Simulation summary

DFT-HSE06 predicts that MgGeO3 (P21/m) has a calculated least direct gap of 5.22 eV and a calculated band gap with spin-orbit coupling of 5.09 eV. Experiment gives MgGeO3 (Pbca) an optical gap of 5.68 eV (polycrystal, 295 K, diffuse reflectance). DFT-HSE06 gives Ba3InSb3 (Pnma) a calculated least direct gap of 0.63 eV, a calculated band gap with spin-orbit coupling of 0.44 eV and a calculated least direct gap with spin-orbit coupling of 0.44 eV. DFT-HSE06 predicts that LaCaNS (R3m) has a calculated least direct gap of 2.96 eV and a calculated band gap with spin-orbit coupling of 2.84 eV. DFT-HSE06 predicts that AgCe3SiS7 (P63) has a calculated least direct gap of 2.89 eV.